| Compound | Space group | observed | Functional | Remark | Result |
|---|---|---|---|---|---|
| scacchite (MnCl2) | No. 166 | Debye temperature = 327 K (calorimetric, from heat capacity using layer-lattice formula) | r²SCAN+U+rVV10 | - | maximum phonon frequency 293 cm⁻¹; ωLO,max at Γ 283 cm⁻¹; first moment of the normalized phonon density of states 168 cm⁻¹; equivalent Debye temperature for the first phonon frequency moment 323 K; largest phonon band gap 0 cm⁻¹; vibrational zero-point energy 31.3 meV per atom |
| MnI2 | P-3m1 | - | r²SCAN+U+rVV10 | - | maximum phonon frequency 201 cm⁻¹; ωLO,max at Γ 199 cm⁻¹; first moment of the normalized phonon density of states 97 cm⁻¹; equivalent Debye temperature for the first phonon frequency moment 186 K; largest phonon band gap 6 cm⁻¹; vibrational zero-point energy 18.0 meV per atom |
| Gd3Al5O12 | Ia-3d | - | r²SCAN | - | maximum phonon frequency 851 cm⁻¹; first moment of the normalized phonon density of states 421 cm⁻¹; equivalent Debye temperature for the first phonon frequency moment 807 K; largest phonon band gap 39 cm⁻¹; vibrational zero-point energy 78.2 meV per atom; specific heat capacity at constant volume cV (T = 298 K) 0.441 J/(g K) |
| pyrochlore Ru2In2O7 | - | - | r²SCAN | has imaginary modes; may be too low, without LO-TO splitting | maximum phonon frequency 759 cm⁻¹ |
| InAgSiSe4 | No. 82 | - | r²SCAN+rVV10 | - | maximum phonon frequency 446 cm⁻¹; ωLO,max at Γ 442 cm⁻¹; first moment of the normalized phonon density of states 165 cm⁻¹; equivalent Debye temperature for the first phonon frequency moment 316 K; largest phonon band gap 121 cm⁻¹; vibrational zero-point energy 30.6 meV per atom |
| SnAg2TeS2 | No. 36 | - | r²SCAN+rVV10 | - | maximum phonon frequency 372 cm⁻¹; ωLO,max at Γ 372 cm⁻¹; first moment of the normalized phonon density of states 142 cm⁻¹; equivalent Debye temperature for the first phonon frequency moment 272 K; largest phonon band gap 82 cm⁻¹; vibrational zero-point energy 26.4 meV per atom |
| SnCuF6 | No. 2 | - | r²SCAN | - | maximum phonon frequency 652 cm⁻¹; ωLO,max at Γ 652 cm⁻¹; first moment of the normalized phonon density of states 280 cm⁻¹; equivalent Debye temperature for the first phonon frequency moment 538 K; largest phonon band gap 19 cm⁻¹; vibrational zero-point energy 52.2 meV per atom |
| CaPtSbO6 | P-31c | - | r²SCAN | may be too low, without LO-TO splitting | maximum phonon frequency 670 cm⁻¹ |
| eta-carbide Co6W6C | - | Debye temperature = 402 K (calorimetric, T^3 term of low-temperature specific heat) | r²SCAN | - | maximum phonon frequency 636 cm⁻¹; first moment of the normalized phonon density of states 215 cm⁻¹; equivalent Debye temperature for the first phonon frequency moment 412 K; largest phonon band gap 267 cm⁻¹; vibrational zero-point energy 40.0 meV per atom; specific heat capacity at constant volume cV (T = 298 K) 0.198 J/(g K) |
| BiLa6O12 | No. 148 | - | r²SCAN | may be too low, without LO-TO splitting | maximum phonon frequency 565 cm⁻¹ |
| SnAg2BaSe4 | No. 23 | Debye temperature = 160 K (polycrystal, calorimetric, Cp/T against T^2) | r²SCAN+rVV10 | - | maximum phonon frequency 249 cm⁻¹; ωLO,max at Γ 249 cm⁻¹; first moment of the normalized phonon density of states 112 cm⁻¹; equivalent Debye temperature for the first phonon frequency moment 215 K; largest phonon band gap 31 cm⁻¹; vibrational zero-point energy 20.9 meV per atom |
| Sr3BaF8 | No. 221 | - | r²SCAN | - | maximum phonon frequency 375 cm⁻¹; ωLO,max at Γ 375 cm⁻¹; first moment of the normalized phonon density of states 206 cm⁻¹; equivalent Debye temperature for the first phonon frequency moment 395 K; largest phonon band gap 12 cm⁻¹; vibrational zero-point energy 38.3 meV per atom |
| NiTa4P | No. 124 | - | r²SCAN | - | maximum phonon frequency 382 cm⁻¹; first moment of the normalized phonon density of states 184 cm⁻¹; equivalent Debye temperature for the first phonon frequency moment 353 K; largest phonon band gap 12 cm⁻¹; vibrational zero-point energy 34.2 meV per atom; specific heat capacity at constant volume cV (T = 298 K) 0.170 J/(g K) |
| IrFeYO6 | No. 163 | - | r²SCAN+U | has imaginary modes; may be too low, without LO-TO splitting | maximum phonon frequency 703 cm⁻¹ |
| Lu2SrO4 | No. 227 | - | r²SCAN | - | maximum phonon frequency 592 cm⁻¹; first moment of the normalized phonon density of states 288 cm⁻¹; equivalent Debye temperature for the first phonon frequency moment 553 K; largest phonon band gap 47 cm⁻¹; vibrational zero-point energy 53.6 meV per atom; specific heat capacity at constant volume cV (T = 298 K) 0.289 J/(g K) |
| MgAgPO4 | No. 82 | - | r²SCAN | - | maximum phonon frequency 1110 cm⁻¹; ωLO,max at Γ 1110 cm⁻¹; first moment of the normalized phonon density of states 438 cm⁻¹; equivalent Debye temperature for the first phonon frequency moment 840 K; largest phonon band gap 332 cm⁻¹; vibrational zero-point energy 81.5 meV per atom |
| AgCsTeS3 | No. 14 | - | r²SCAN+rVV10 | - | maximum phonon frequency 372 cm⁻¹; ωLO,max at Γ 372 cm⁻¹; first moment of the normalized phonon density of states 147 cm⁻¹; equivalent Debye temperature for the first phonon frequency moment 283 K; largest phonon band gap 78 cm⁻¹; vibrational zero-point energy 27.4 meV per atom |
| Al2Mg2BaN4 | No. 8 | - | r²SCAN | - | maximum phonon frequency 775 cm⁻¹; ωLO,max at Γ 775 cm⁻¹; first moment of the normalized phonon density of states 402 cm⁻¹; equivalent Debye temperature for the first phonon frequency moment 771 K; largest phonon band gap 0 cm⁻¹; vibrational zero-point energy 74.7 meV per atom |
| GaCa3N3 | No. 63 | - | r²SCAN | - | maximum phonon frequency 689 cm⁻¹; ωLO,max at Γ 689 cm⁻¹; first moment of the normalized phonon density of states 301 cm⁻¹; equivalent Debye temperature for the first phonon frequency moment 577 K; largest phonon band gap 21 cm⁻¹; vibrational zero-point energy 56.0 meV per atom |
| Ga2SbP | No. 122 | - | r²SCAN | - | maximum phonon frequency 368 cm⁻¹; ωLO,max at Γ 368 cm⁻¹; first moment of the normalized phonon density of states 195 cm⁻¹; equivalent Debye temperature for the first phonon frequency moment 374 K; largest phonon band gap 90 cm⁻¹; vibrational zero-point energy 36.2 meV per atom |
| Ca2ScSbO6 | P21/c | - | r²SCAN | - | maximum phonon frequency 753 cm⁻¹; ωLO,max at Γ 752 cm⁻¹; first moment of the normalized phonon density of states 351 cm⁻¹; equivalent Debye temperature for the first phonon frequency moment 673 K; largest phonon band gap 84 cm⁻¹; vibrational zero-point energy 65.3 meV per atom |
| NdSF | P4/nmm | - | r²SCAN | - | maximum phonon frequency 413 cm⁻¹; ωLO,max at Γ 409 cm⁻¹; first moment of the normalized phonon density of states 211 cm⁻¹; equivalent Debye temperature for the first phonon frequency moment 406 K; largest phonon band gap 6 cm⁻¹; vibrational zero-point energy 39.3 meV per atom |
| Ni2HfSi2 | No. 139 | - | r²SCAN | - | maximum phonon frequency 514 cm⁻¹; first moment of the normalized phonon density of states 249 cm⁻¹; equivalent Debye temperature for the first phonon frequency moment 478 K; largest phonon band gap 104 cm⁻¹; vibrational zero-point energy 46.3 meV per atom; specific heat capacity at constant volume cV (T = 298 K) 0.308 J/(g K) |
| wurtz-kesterite SnCoLi2S4 | - | - | r²SCAN | - | maximum phonon frequency 408 cm⁻¹; ωLO,max at Γ 408 cm⁻¹; first moment of the normalized phonon density of states 240 cm⁻¹; equivalent Debye temperature for the first phonon frequency moment 460 K; largest phonon band gap 40 cm⁻¹; vibrational zero-point energy 44.6 meV per atom |
| SnCdCu2Se2S2 | No. 5 | - | r²SCAN | may be too low, without LO-TO splitting | maximum phonon frequency 331 cm⁻¹ |
| wurtzite-stannite MgCu2SiS4 | - | - | r²SCAN | - | maximum phonon frequency 550 cm⁻¹; ωLO,max at Γ 547 cm⁻¹; first moment of the normalized phonon density of states 246 cm⁻¹; equivalent Debye temperature for the first phonon frequency moment 472 K; largest phonon band gap 96 cm⁻¹; vibrational zero-point energy 45.7 meV per atom |
| HgCoS4C4N4 | No. 82 | - | r²SCAN | - | maximum phonon frequency 2198 cm⁻¹; ωLO,max at Γ 2193 cm⁻¹; first moment of the normalized phonon density of states 464 cm⁻¹; equivalent Debye temperature for the first phonon frequency moment 891 K; largest phonon band gap 1318 cm⁻¹; vibrational zero-point energy 86.4 meV per atom |
| Fe2Co3Ge | P-3m1 | - | r²SCAN | - | maximum phonon frequency 310 cm⁻¹; first moment of the normalized phonon density of states 218 cm⁻¹; equivalent Debye temperature for the first phonon frequency moment 419 K; largest phonon band gap 0 cm⁻¹; vibrational zero-point energy 40.6 meV per atom; specific heat capacity at constant volume cV (T = 298 K) 0.376 J/(g K) |
| chalcopyrite CdSnP2 | I-42d | Debye temperature = 264 K (chalcopyrite) | r²SCAN+rVV10 | - | maximum phonon frequency 360 cm⁻¹; ωLO,max at Γ 360 cm⁻¹; first moment of the normalized phonon density of states 202 cm⁻¹; equivalent Debye temperature for the first phonon frequency moment 387 K; largest phonon band gap 94 cm⁻¹; vibrational zero-point energy 37.5 meV per atom |
| MgZnPdF6 | P-31c | - | r²SCAN | - | maximum phonon frequency 534 cm⁻¹; ωLO,max at Γ 534 cm⁻¹; first moment of the normalized phonon density of states 276 cm⁻¹; equivalent Debye temperature for the first phonon frequency moment 529 K; largest phonon band gap 0 cm⁻¹; vibrational zero-point energy 51.3 meV per atom |
| Rb3TaO4 | Pnma | - | r²SCAN | - | maximum phonon frequency 845 cm⁻¹; first moment of the normalized phonon density of states 243 cm⁻¹; equivalent Debye temperature for the first phonon frequency moment 466 K; largest phonon band gap 373 cm⁻¹; vibrational zero-point energy 45.1 meV per atom; specific heat capacity at constant volume cV (T = 298 K) 0.339 J/(g K) |
| Cd3MgTe4 | No. 38 | - | r²SCAN+rVV10 | - | maximum phonon frequency 268 cm⁻¹; ωLO,max at Γ 267 cm⁻¹; first moment of the normalized phonon density of states 116 cm⁻¹; equivalent Debye temperature for the first phonon frequency moment 222 K; largest phonon band gap 78 cm⁻¹; vibrational zero-point energy 21.6 meV per atom |